First-principles data

Q: What does r2SCAN+rVV10 give for ordered InI0.2Br0.8 (C2/m)?
A: The formation energy relative to the convex hull is 63 meV atom⁻¹, the cohesion energy is 2.70 eV per atom, the mass per unit volume is 5.07 g/cm³ and the heat of formation with spin-orbit effects included is -0.624 eV per atom.

Task: estimate the r2SCAN+U result for LiAgPuBr6 (P-31c).
Answer: zz component of the Li electric-field-gradient tensor in its principal axis system -0.012 ×10²¹ V/m², Li quadrupolar asymmetry parameter ηQ 0.00, absolute value of eQV_zz/h at the lithium nucleus 0.012 MHz, highest Li NQR frequency 0.006 MHz, zz component of the Ag electric-field-gradient tensor in its principal axis system -0.66 ×10²¹ V/m² and Ag quadrupolar asymmetry parameter ηQ 0.00

Q: What does DFT (r2SCAN) give for the (001) surface of SnPt4Ni3 (I4/mmm) (terminated by half a plane of NiSn over 2 Pt)?
A: The surface energy is 1.52 J/m^2.

Q: What does DFT (r2SCAN) give for La5Mg4Sn (P4/mmm)?
A: The μ0M is 0.009 T and the Fermi-level spin polarization is 2 %.

Q: What does DFT (r2SCAN) give for the (101) surface of UMgPbBa3O9 (P4/nmm)?
A: The surface energy is 1.02 J/m^2.

Q: What does DFT (PBEsol) give for ordered Cd0.75Zn0.25Se (P-43m)?
A: The lowest zone-center optical phonon frequency (negative if imaginary) is 38.98 cm^-1 and the optical anisotropy Δn (ne − no) is 0.000.

Task: estimate the DFT (r2SCAN) result for Zn16PdCa2 (R3m).
Answer: density of electronic states at εF 0.30 per eV per atom

Q: What does DFT (r2SCAN) give for Ga4AuCu (P4/mmm)?
A: The zz component of the Ga electric-field-gradient tensor in its principal axis system is 2.29 ×10²¹ V/m², the Ga quadrupolar asymmetry parameter ηQ is 0.58, the absolute value of eQV_zz/h at the gallium nucleus is 9.46 MHz and the highest Ga NQR frequency is 4.99 MHz.

Q: What does DFT (r2SCAN) give for Ru2YP2 (I4/mmm)?
A: The CIELAB lightness L* is 73, the CIE a* is 1, the colour coordinate b* is 5 and the C* value in CIELAB color space is 5.

Q: What does hybrid DFT (HSE06) give for the Vac_Ga–Si_In center in CuAu-I ordered In0.5Ga0.5As (P-4m2) (alloy in an ordered configuration) (remark: Si_In–v_Ga can rearrange into a lower defect; shallow levels aren't counted)?
A: The lowest charge at which the defect is stable is -2 e.

Q: What does DFT (r2SCAN) give for InIrLa (P-62m)?
A: The density of states at the Fermi level with spin-orbit coupling is 0.77 per eV per atom.

Task: estimate the DFT (r2SCAN) result for Al2Li3 (R-3m).
Answer: shear modulus 37.3 GPa, Young's modulus 85.1 GPa, Poisson coefficient 0.14, mass per unit volume 1.53 g/cm³, K 38.9 GPa and universal anisotropy index (5G_V/GR + KV/KR − 6) 1.9

Task: estimate the SG4 result for the (100) surface of Pb3S2Se (Immm) (film thickness 8.4 Å) (remark: doubtful: it includes the strain energy of another functional's geometry).
Answer: surface energy 0.34 J/m^2

Q: What does r2SCAN+U give for BiMnInO6 (P-31c)?
A: The VB1–VB2 splitting in the spin channel of the VBM is 0.00 eV.

Q: What does rVV10 give for AlInTeO2 (Cm)?
A: The mean first-shell distance at the O site is 1.797 Å.

Q: What does DFT (r2SCAN) give for Pd3Ni5 (P4/mmm)?
A: The interband imaginary permittivity ε″ at 0.5 eV is 107, the interband imaginary permittivity ε″ at 0.75 eV is 54, the interband imaginary permittivity ε″ at 1 eV is 42, the interband imaginary permittivity ε″ at 1.25 eV is 36, the interband imaginary permittivity ε″ at 1.5 eV is 27 and the interband imaginary permittivity ε″ at 2 eV is 18.

Q: What does r2SCAN+D3(BJ) give for VTe4 (C2/c)?
A: The cell volume per atom is 31.4 Å³/atom.

Q: What does DFT (r2SCAN) give for Al6Cu6Ti (Immm) (remark: metallic, and in good metals electrons carry most of the heat)?
A: The bulk-to-shear modulus ratio is 1.60, the longitudinal speed of sound is 6.67 km s⁻¹, the transverse sound velocity is 3.90 km s⁻¹, the mean sound speed is 4.32 km s⁻¹, the Debye temperature (ΘD) is 540 K and the κ_min is 1.4 W/m-K.

Q: What does DFT (PBEsol) give for YNaK2Cl6 (R-3) ((0001) in-plane biaxial strain of -1.5%)?
A: The energy at which optical absorption first reaches 10 per micrometre is 5.431 eV, the optical reflectivity at a wavelength of 589 nm is 7.856 %, the real part of the complex refractive index at 589 nm is 1.779, the imaginary refractive index (589 nm) is 0.000, the real part of the complex refractive index at 193 nm is 1.523 and the imaginary refractive index (193 nm) is 0.482.

Q: What does r2SCAN+rVV10 give for F-43m CdS(110) on P21/m ZrS3(001)?
A: The work of separation per unit area is 0.23 J/m^2, the closest atomic contact across the interface is 3.29 Å and the interface dipole is 0.27 eV.

Task: estimate the r2SCAN+rVV10 result for AsP3 (Cm).
Answer: K 16.5 GPa

Q: What does hybrid DFT (HSE06) give for HgCu2Cs2Cl6 (C2/m)?
A: The theoretical minimum direct energy gap is 1.29 eV, the bandgap calculated with spin–orbit coupling (SOC) is 1.28 eV and the theoretical Eg^dir (with SOC) is 1.28 eV.

Task: estimate the DFT (r2SCAN) result for ZnRuCoY2 (Imm2).
Answer: ρλ product along the least favorable axis 30.4 ×10⁻¹⁶ Ω m²

Q: What does r2SCAN+rVV10 give for α-GeSe?
A: The cell volume per atom is 23.7 Å³/atom.
In experiments on it, the volume is 22.91 Å³/atom (diffraction).